DFT results

At the r2SCAN meta-GGA level, Ti₂NbCN₂ [P3m1, No. 156] shows a phonon-limited resistivity at 300 K of 31.7 μΩ cm.

According to PET-OMat-S (machine-learned potential), antifluorite Li2Te [Fm-3m] (at 4.5 GPa) has a volume of 20.1 Å³/atom. Experimentally, Li2Te (Fm-3m) at ambient pressure has a volume of 22.93 Å³/atom (diffraction).

At the r2SCAN+rVV10 level, La₈Mg₃Al₂Si₇ [Pm, No. 6] shows a net magnetic moment of 0.00 μB/atom.

According to r2SCAN meta-GGA, Zr₇B₁₀N₂ [P3̄m1, No. 164] has a net magnetic moment of 0.00 μB/atom.

According to HSE06 hybrid DFT, TlAgHgI₄ [I4̄, No. 82] has a theoretical least direct gap of 2.98 eV, a density of 4.98 g/cm³ and an energy above competing phases of 27 meV/atom.

At the PET-OMAD-S (machine-learned potential) level, SrPd₂Si₂ [I4/mmm, No. 139] shows an elastic constant C44 of 59.02 GPa, a Poisson's ratio (Hill average) of 0.298, a longitudinal speed of sound in a polycrystal of 4.860 km/s, a transverse speed of sound in a polycrystal of 2.609 km/s and an elastic Debye temperature of 330.5 K.

According to r2SCAN meta-GGA, La2MnRhO6 [C2/m] has a largest atomic moment of 3.18 μB, a magnetisation of 0.00 T and a lead of parallel spins over the best other order of -4 meV per magnetic atom. In the lab, LaRh0.5Mn0.5O3 (perovskite, partially B-site disordered, Pnma) shows a saturation moment per atom of 0.34 μB (film, 10 K, SQUID magnetometry).

At the r2SCAN+rVV10 level, Cs₂NiF₆ [Fm3̄m, No. 225] shows a density of 4.31 g/cm³, an energy above competing phases of -108 meV/atom and a cohesive energy of 3.85 eV/atom.